Computed values

crystal	symmetry	case	theory	V/N [A^3/atom]	expt.
tetragonal Mg2BaP2	I4/mmm	-	PET-MAD-S 1.6 (machine-learned potential)	24.2	-
rhombohedral Pb2LiRbCl6	R3	-	r2SCAN+rVV10	29.6	-
fcc Ir	-	-	DFT-PBEsol	14.0	volume = 14.15 Å³/atom (diffraction)
MgTaSbO6	P321	-	r2SCAN+rVV10	10.8	-
alpha-VTeO4	P21/c	-	r2SCAN+U+rVV10	12.9	volume = 13.41 Å³/atom (diffraction)
Heusler AlNi2Cr	-	-	PET-OMat-S (machine-learned potential)	12.0	-
trigonal W3NbSe7Te	P3m1	+1.5% strain applied along the [1-100] axis	rVV10	22.5	-
monoclinic CdSb2O4	C2/m	-	r2SCAN+rVV10	15.9	-